Task: estimate the HSE06 result for CaSnSe2 (R-3m).
Answer: calculated smallest valence-to-conduction band separation at the same k-point 1.45 eV, D_calc 4.84 g/cm³ and formation energy with respect to competing phases 68 meV/atom

Q: What does HSE06 give for K4Sn5 (I4mm)?
A: The calculated smallest valence-to-conduction band separation at the same k-point is 0.38 eV.

Q: What does HSE06 give for Ag₂BaO₂ (P3̄m1, No. 164)?
A: The calculated smallest valence-to-conduction band separation at the same k-point is 1.81 eV.

Task: estimate the HSE06 result for KP₂S₆Sb (P2₁, No. 4).
Answer: calculated smallest valence-to-conduction band separation at the same k-point 3.25 eV
As measured, it has an optical gap of 2.9 eV (give or take 0.1, at room temperature, by diffuse reflectance, on a powder).

Task: estimate the r2SCAN result for LaLiO₆Ti₂ (Cmcm, No. 63).
Answer: calculated smallest valence-to-conduction band separation at the same k-point 2.40 eV

Task: estimate the HSE06 result for CdF₄Pb (R3̄m, No. 166).
Answer: calculated smallest valence-to-conduction band separation at the same k-point 5.55 eV

Task: estimate the HSE06+D3 result for AsCdClO₂ (P1, No. 1).
Answer: calculated smallest valence-to-conduction band separation at the same k-point 4.69 eV, D_calc 4.80 g/cm³ and formation energy with respect to competing phases 5 meV/atom

Q: What does r2SCAN give for Cs₂F₆GaTl (Fm3̄m, No. 225)?
A: The calculated smallest valence-to-conduction band separation at the same k-point is 5.93 eV.

Q: What does HSE06 give for GaH₆K₂Rh (Fm3̄m, No. 225)?
A: The calculated smallest valence-to-conduction band separation at the same k-point is 1.13 eV.

Q: What does HSE06 give for AlF₆Tl (R3̄, No. 148)?
A: The calculated smallest valence-to-conduction band separation at the same k-point is 5.33 eV.

Q: What does HSE06 give for ordered PtSe₀.₅S₀.₅ (P4̄m2, No. 115)?
A: The calculated smallest valence-to-conduction band separation at the same k-point is 1.47 eV.

Task: estimate the r2SCAN result for orthorhombic silicon(IV) sulfide.
Answer: calculated smallest valence-to-conduction band separation at the same k-point 3.61 eV

Q: What does r2SCAN give for GaAlF4 (Cmcm)?
A: The calculated smallest valence-to-conduction band separation at the same k-point is 4.33 eV.

Task: estimate the HSE06 result for α-manganese monosulfide (Fm3̄m, No. 225).
Answer: calculated smallest valence-to-conduction band separation at the same k-point 3.53 eV and D_calc 4.10 g/cm³
Measurements on it find a density of 3.99 g/cm³ (cubic, theoretical density).

Task: estimate the HSE06 result for ditin trioxide (Pmn2₁, No. 31).
Answer: calculated smallest valence-to-conduction band separation at the same k-point 2.79 eV

Task: estimate the r2SCAN result for AlLiMgO₃ (C2/m, No. 12).
Answer: calculated smallest valence-to-conduction band separation at the same k-point 6.61 eV